First-principles data

| crystal | space group | case | method | remark | result | experiment |
|---|---|---|---|---|---|---|
| amorphous (TiO$_{2}$)$_{0.788}$(Al$_{2}$O$_{3}$)$_{0.212}$ | - | - | r2SCAN+rVV10 | a learned potential made the glass; this method failed its lab check; its conductivities tend to be low | vibrational thermal conductivity at 600 K in the Allen–Feldman model 1.52 W/(m K) | - |
| 2H-ScCuO2 | P63/mmc | +2% uniaxial strain along [0001], other dimensions held | GGA-PBEsol | - | calculated direct gap E$_{g}$,dir 2.289 eV | unstrained ScCuO2 (3-layer polytype, R-3m): optical gap 3.88 eV (powder, UV-vis absorption spectra) |
| tetragonal Sr$_{2}$Ir$_{4}$GaSn$_{3}$ | P$\bar{4}$m2 | - | r²SCAN | - | bulk modulus B$_{0}$ 117 GPa | - |
| orthorhombic Rh$_{6}$SnPb | Cmmm | - | PET-MAD-S 1.6 (machine-learned potential) | - | bulk modulus B$_{0}$ 192 GPa | - |
| amorphous (SnO$_{2}$)$_{0.52}$(SiO$_{2}$)$_{0.26}$(ZnO)$_{0.22}$ | - | - | r2SCAN+rVV10 | a learned potential made the glass | density 5.208 g/cm^3; Young's modulus 97.492 GPa; mean number of nearest neighbours around a cation 4.977; mean nearest-neighbour bond distance 1.951 Å; formation energy per atom -2.034 eV atom⁻¹ | - |
| monoclinic RbCr$_{5}$Te$_{8}$ | C2/m | - | r2SCAN+rVV10 | - | number of electrons in occupied 5p states per Te atom 4.5; band center ε_5p − E$_{F}$ of occupied Te states -2.96 eV | - |
| tetragonal NbP(101)/hexagonal MoTe$_{2}$(0001) interface | - | - | r2SCAN+rVV10 | - | shortest film–substrate distance 2.97 Å; interface dipole potential step ΔV 0.28 eV | - |
| monoclinic Ba$_{5}$Sb | C2/m | - | r²SCAN | - | ρλ along the worst axis 58.0 ×10⁻¹⁶ Ω m²; charge-current spin polarization P$_{j}$ -1 % | - |
| monoclinic NiV$_{3}$(PO$_{4}$)$_{4}$ | Pm | - | r2SCAN+U | - | C46 0.1 GPa | - |
| SrNi2Si2 | Fddd | - | r²SCAN | - | real permittivity ε′ at 633 nm -3.8; imaginary permittivity ε″ at 633 nm 6.4 | - |
| monoclinic BaHfGe$_{2}$O$_{7}$ | C2 | - | r²SCAN | - | n-type DOS effective mass 0.44 m0; effective density of states at the conduction band edge at 300 K 7.4e+18 cm⁻³; gap to the next-higher conduction band 1.52 eV; hole effective mass m$_{h}$* 2.4 m0; valence band DOS mass 3.8 m0; N$_{v}$ at 300 K 1.8e+20 cm⁻³ | - |
| RbBrF2 | R-3m | - | HSE06 | - | m$_{e}$* 0.94 m0 | - |
| orthorhombic Sm(OH)$_{2}$Cl | Pnma | hole carriers | r2SCAN + spin-orbit coupling | - | Seebeck coefficient (1e+18 cm⁻³ doping, 900 K) 762 uV/K; Seebeck coefficient (1e+19 cm⁻³ doping, 900 K) 564 uV/K; Seebeck coefficient (1e+20 cm⁻³ doping, 900 K) 367 uV/K; Seebeck coefficient (1e+21 cm⁻³ doping, 900 K) 183 uV/K | - |
| orthorhombic Cs$_{2}$NiP$_{2}$ | Cmcm | - | r2SCAN+rVV10 | - | enthalpy of formation -0.61 eV atom⁻¹ | - |
| trigonal Fr$_{2}$NpF$_{6}$ | P$\bar{3}$m1 | - | r2SCAN+U | - | E above hull 0.0 meV per atom; density 6.68 g/cm^3 | - |
| AcScO2S | P4mm | - | HSE06 | - | calculated band gap 4.51 eV | - |